1. Ag3 Ni2 O6 Pt1 (C2/m): PBEsol+DMFT electronic heat capacity coefficient γ 50.69 mJ/(mol K²)
2. Ir1 Rh5 Zr2 (Pbam): r²SCAN energy above hull 0.0 meV/atom, cohesive energy 6.47 eV/atom, states at Fermi level 0.78 per eV per atom, unenhanced Sommerfeld coefficient 14.64 mJ/(mol K²), density 12.12 g/cm³, formation energy with spin-orbit coupling -0.750 eV/atom
3. O26 Si4 Sr3 Ta6 (P-62m): r²SCAN isochoric heat capacity (50 K) 148 J/(mol K), isochoric heat capacity (100 K) 324 J/(mol K), isochoric heat capacity (200 K) 566 J/(mol K), isochoric heat capacity (298 K) 702 J/(mol K), isochoric heat capacity (600 K) 874 J/(mol K), isochoric heat capacity (1000 K) 932 J/(mol K)
4. Ca5 Mg1 Se6 (C2/m): r2SCAN+rVV10 isochoric heat capacity (50 K) 88 J/(mol K), isochoric heat capacity (100 K) 199 J/(mol K), isochoric heat capacity (200 K) 268 J/(mol K), isochoric heat capacity (298 K) 284 J/(mol K), isochoric heat capacity (600 K) 295 J/(mol K), isochoric heat capacity (1000 K) 298 J/(mol K)
5. Ce2 Ni3 Pt1 Si4 (P-4m2): r²SCAN energy above hull 2 meV/atom, cohesive energy 5.53 eV/atom, states at Fermi level 0.69 per eV per atom, unenhanced Sommerfeld coefficient 16.4 mJ/(mol K²), density 8.05 g/cm³, formation energy with spin-orbit coupling -0.912 eV/atom
6. Mo2 Si6 W1 (C222): r²SCAN lowest optical phonon at the zone centre (negative if imaginary) 176.0 cm⁻¹, mean linear thermal expansion coefficient at 300 K 6.868 10⁻⁶/K, mean Grüneisen parameter at 300 K 1.777, heat capacity at constant pressure at 300 K 192.15 J/(mol K), entropy at 298.15 K 182.88 J/(mol K)
7. (In2O3)0.905(GeO2)0.095 glass: r2SCAN+rVV10 (remark: a learned potential made the glass) vibrational entropy at 300 K 2.69 k_B per atom, zero-point energy 60.7 meV/atom
8. Sc4Cu3In (R-3m): r²SCAN energy above hull 38 meV/atom, cohesive energy 4.09 eV/atom, states at Fermi level 0.72 per eV per atom, unenhanced Sommerfeld coefficient 13.52 mJ/(mol K²), density 5.49 g/cm³
9. Al1 Ta1 Ti1 (P63/mmc): PBEsol+DMFT electronic heat capacity coefficient γ 2.679 mJ/(mol K²)
10. Cd3 S2 Te1 (Fdd2): r2SCAN+rVV10 vibrational entropy (50 K) 48.0 J/(mol K), vibrational entropy (100 K) 103.8 J/(mol K), vibrational entropy (200 K) 186.6 J/(mol K), vibrational entropy (298 K) 241.2 J/(mol K), vibrational entropy (600 K) 342.6 J/(mol K), vibrational entropy (1000 K) 418.2 J/(mol K)
11. fcc Ir (Fm-3m): r²SCAN mean linear thermal expansion coefficient at 300 K 6.441 10⁻⁶/K, mean Grüneisen parameter at 300 K 2.570, heat capacity at constant pressure at 300 K 24.92 J/(mol K), entropy at 298.15 K 35.68 J/(mol K); vs lab value: linear thermal expansion coefficient 6.5 10⁻⁶/K (fcc, 293 to 373 K), Grüneisen parameter 1.97, heat capacity 25.8 J/(mol K) (273 to 373 K), standard entropy 35.5 J/(mol K) (298.15 K, evaluated compilation)
12. Ag3 Mg1 Zn8 (P3m1): r²SCAN energy above hull 3 meV/atom, cohesive energy 1.92 eV/atom, states at Fermi level 0.20 per eV per atom, unenhanced Sommerfeld coefficient 5.6 mJ/(mol K²), density 7.92 g/cm³
13. alpha-MoB: r2SCAN with the coupling to phonons Sommerfeld coefficient γ in r2SCAN, with any correction for spin-orbit coupling 2.03 mJ/(mol K²); vs lab value: MoB (phase not stated): Sommerfeld coefficient 2.32 mJ/(mol K²)
14. Ag1 Cu4 Mg1 (F-43m): r²SCAN energy above hull 14 meV/atom, cohesive energy 3.42 eV/atom, states at Fermi level 0.32 per eV per atom, unenhanced Sommerfeld coefficient 4.50 mJ/(mol K²), density 7.81 g/cm³
15. Co1 Mg1 Pt1 Si2 (C2/m), (1,1) superlattice: PBEsol+DMFT electronic heat capacity coefficient γ 6.945 mJ/(mol K²)
16. brownmillerite-type Sr2In2O5: a learned potential, harmonic, at constant volume, without any electrons' part, on a structure that the potential relaxed and DFT didn't harmonic heat capacity at 298 K by a learned potential 186.3 J/(mol K)